Simulation summary

Measurements on Zn2SrSb2 (P-3m1) find a volume of 27.06 Å³/atom (diffraction). According to PET-OMAD-S (machine-learned potential), Zn2SrSb2 [P-3m1, No. 164] has an average volume per atom of 26.3 Å3/atom.
At the DFT (LDA) level, Bi2Ca3 [P-3m1, No. 164] shows an average volume per atom of 32.7 Å3/atom.
According to DFT-r2SCAN, La2O5C [Cmcm, No. 63] has an average volume per atom of 14.4 Å3/atom.
At the rev-vdW-DF2 level, HfTe [P-6m2, No. 187] shows an average volume per atom of 23.2 Å3/atom.
According to DFT-PBEsol, ZnMgSSe [R3m, No. 160] has an average volume per atom of 22.4 Å3/atom.
According to optB86b-vdW, AlSiTe3 [P-31m, No. 162] has an average volume per atom of 29.1 Å3/atom.
According to DFT-r2SCAN, SrCAs2 [R-3m] has an average volume per atom of 34.1 Å3/atom.
According to DFT-r2SCAN, Ti2CSn MAX phase [P63/mmc] (-2% uniaxial strain along [0001]) has an average volume per atom of 14.7 Å3/atom.
In experiments on Nb (Im-3m) at ambient pressure, the volume is 17.98 Å³/atom (diffraction). According to vdW-DF-cx, Nb (under 6 GPa pressure) has an average volume per atom of 17.1 Å3/atom.
At the DFT-r2SCAN level, MgSrSb2 [Imm2, No. 44] shows an average volume per atom of 30.4 Å3/atom.
According to DFT-r2SCAN, Yb2InPb2 [P4/mbm] has an average volume per atom of 29.1 Å3/atom.
At the r2SCAN+rVV10 level, CrMnOCl5 [P1, No. 1] shows an average volume per atom of 20.5 Å3/atom.
According to DFT-PBEsol, TiHfC [R3m, No. 160] has an average volume per atom of 14.4 Å3/atom.
According to DFT-r2SCAN, Nb4MnN5 [R3m, No. 160] has an average volume per atom of 10.6 Å3/atom.
According to r2SCAN+rVV10, Ba2H [P-4m2, No. 115] has an average volume per atom of 41.1 Å3/atom.
Experimentally, HgS (F-43m) has a volume of 25.05 Å³/atom (diffraction). According to DFT (LDA), β-HgS [F-43m, No. 216] has an average volume per atom of 24.6 Å3/atom.